1. Pb3Sn2ZnS6 in P4mm: DFT-r2SCAN hole effective mass (harmonic mean over directions) 0.190 m₀
2. Cu2O in Pn-3m: DFT-PBEsol hole effective mass (harmonic mean over directions) 0.357 m₀ [lab value: hole mass = 0.575 m_e (cuprite, time-resolved cyclotron resonance)]
3. CdTe, (110) biaxial strain, ε = -0.5%: AM05+SOC hole effective mass (harmonic mean over directions) 0.095 m₀, strain energy 0.374 meV atom⁻¹, average in-plane stress (σxx + σyy)/2 (tensile > 0) -0.325 GPa [lab value: unstrained CdTe (zincblende, F-43m): hole mass = 0.63 m_e (300 K)]
4. HfThSi2O8 in I-4m2: LAK hole effective mass (harmonic mean over directions) 1.269 m₀